Crystal  Symmetry  Case  Method  Result  experiment
NaMnO2  Pmmn  -  r2SCAN+U  Na-induced volumetric strain with respect to the empty framework 35.7 %; V_avg for 100% Na extraction 3.28 V; avg. E_bind of Na in the lattice 3.28 eV atom⁻¹; energy above the convex hull of competing phases for the host emptied of all sodium 193 meV per atom; V_avg for complete Na removal 3.28 V  -
Mn4AsBr5  I41/a  -  r2SCAN+U+rVV10  ΔH_f -0.89 eV atom⁻¹  -
Bi in −2% strained Ge(001) in the presence of Sb (Δμ = −0.42 eV)  -  -  VASP (PBE)  excess surface free energy per unit area 0.625 J m⁻²; chemical potential for surface clearing -0.615 eV; distance to the nearest phase transition 0.20 eV; segregation energy (E_segr) -1.66 eV  -
Ba2Ge  I4/mcm  -  r2SCAN  mass per unit volume 4.52 g/cc; E_compound − E_competing phases 190 meV per atom; cohesive energy 3.10 eV atom⁻¹  -
Ac6RuI10  P-1  -  r2SCAN+rVV10  V/N 45.1 A^3/atom  -
cubic perovskite PbGeO3  -  -  HSE06  calculated band gap 0.91 eV  PbGeO3 (phase not stated): optical gap = 3.94 eV (powder, nanostructure, flower-like microstructures of nanorods 100-300 nm wide, optical absorption edge)
AlB2-type MgB2  -  -0.8% [0001] uniaxial strain  PBE  in-plane ρ_0 × λ (⊥ c) 8.581 10⁻¹⁶ Ω m²; ρλ along the c-axis 10.25 10⁻¹⁶ Ω m²; strain energy E_s 0.497 meV per atom; uniaxial normal stress (compression negative) -2.275 GPa  -
AgAuF5  C2/c  -  r2SCAN  ΔH_f -1.25 eV atom⁻¹  -
LaCuSnS3  P21/m  -  r2SCAN  ε_∞ (r2SCAN) 9.86  -
RuO2  P42/mnm  +0.5% [110] uniaxial strain  PBE  V/N 10.7 A^3/atom  unstrained RuO2 (P42/mnm): volume = 10.46 Å³/atom (diffraction)
MnCl3  C2/m  -  r2SCAN+U  V/N 24.8 A^3/atom  -
BaCu2O2  I41/amd  -  TPSS  calculated band gap 1.39 eV  -